Computed values

GGA-PBEsol gives strontium dicarbide [#3] an average volume per atom of 16.6 Å³/atom. Measurements on SrC2 (I4/mmm) find a volume of 19.09 Å³/atom (diffraction).

r²SCAN predicts that Pb3AlZr5 [#193] has an average volume per atom of 22.3 Å³/atom.

HSE predicts that WC-type ZrSe has an average volume per atom of 19.7 Å³/atom.

mBEEF gives cadmium tin nitride [#141] an average volume per atom of 13.0 Å³/atom.

SevenNet-0 (machine-learned potential) gives cadmium(II) fluoride [#136] an average volume per atom of 16.0 Å³/atom. Measurements on CdF2 (Fm-3m) find a volume of 13.03 Å³/atom (diffraction).

r²SCAN predicts that nickel(II) pyrovanadate [#15] (remark: not the ground state) has an average volume per atom of 13.0 Å³/atom. In the lab, Ni2V2O7 (P21/c) shows a volume of 11.33 Å³/atom (diffraction).

r²SCAN gives AgCu2SnSe4 [I-42m] an average volume per atom of 23.9 Å³/atom.

GGA-PBEsol gives AlGaLa [#38] an average volume per atom of 23.8 Å³/atom.

PET-OMat-S (machine-learned potential) predicts that FeCu5 [#65] has an average volume per atom of 11.9 Å³/atom.

r²SCAN+rVV10 predicts that gray As [R-3m] has an average volume per atom of 21.9 Å³/atom. Experiment gives it a volume of 21.33 Å³/atom (78 K, diffraction).

r²SCAN predicts that Zr2Hf6Ti [#38] has an average volume per atom of 21.7 Å³/atom.

MACE-MPA-0 (machine-learned potential) gives ZnBaS2O8 [#147] an average volume per atom of 14.2 Å³/atom.